Simulation summary

cubic PbS (100) deposited on orthorhombic La4O4Se3 (100) / r²SCAN+rVV10 with HSE06 band edges / VBM of PbS relative to La4O4Se3: 1.15 eV
CdTe (P6_422, no. 181) / r²SCAN+SOC (remark: The undoped crystal's own electrons and holes change the coefficient by 10 μV/K or more up to 10¹⁹ per cm³ at 900 K, and the second set's often at heavier doping and lower temperature too. Those values hang on the gap, and on giving electrons and holes the same relaxation time. r2SCAN usually makes a gap too narrow. HSE06 gives these bands a gap of 0.81 eV) / σ/τ (undoped, 600 K): 0.014 ×10¹⁸ per Ω m s / σ/τ (undoped, 900 K): 0.16 ×10¹⁸ per Ω m s
BaRuCl6 (C2/c, no. 15), at 300 K / r²SCAN+rVV10 / phonon thermal conductivity: 0.98 W m⁻¹ K⁻¹ / lattice thermal conductivity κ_l in the absence of isotopic disorder: 0.98 W m⁻¹ K⁻¹ / lattice thermal conductivity at a grain size of 100 nm: 0.76 W m⁻¹ K⁻¹ / lattice heat diffusivity: 0.67 mm²/s / isochoric volumetric heat capacity: 1.46 MJ/(m³ K) / anharmonic linewidth/frequency (heat-capacity-weighted, %): 3.8
NbZnGa (P4/nmm, no. 129) / r2SCAN / mean atoms-in-molecules (AIM) basin volume for Nb: 16.4 Å^3 / mean atoms-in-molecules (AIM) basin volume for Zn: 13.6 Å^3 / mean atoms-in-molecules (AIM) basin volume for Ga: 16.5 Å^3
RuAl2 (Fddd, no. 70), -2% biaxial strain in the (001) plane / PBEsol / computed energy band gap: 0.00 eV [observed: unstrained RuAl2 (Fddd): band gap 0.3 eV (polycrystal, 95% dense, Arrhenius fit of resistivity above 500 K)]
Rb3Ti2Cl9 (Cmc2_1, no. 36) / r²SCAN+U+rVV10 shifted to the HSE06 gap / computed absorption onset relative to the band gap: 0.17 eV / direct absorption edge (α = 10 μm⁻¹): 4.71 eV / absorption coefficient at 589 nm from direct transitions: 0.00 per μm / η_max of an ideal 0.5 μm thick solar cell (direct transitions only): 6.8 %
amorphous Zr50Ti33W17 oxide / r²SCAN+rVV10 (remark: a learned potential made the glass) / mean Z*_O: -2.51 e / mean Z*_Ti: 4.99 e / mean Z*_W: 6.35 e / mean Z*_Zr: 5.48 e
NaCl-type TbTe (100)/cubic Lu2Ti2O7 (100) junction / r²SCAN+rVV10 / shortest film–substrate distance: 2.00 Å / interfacial dipole: -2.26 eV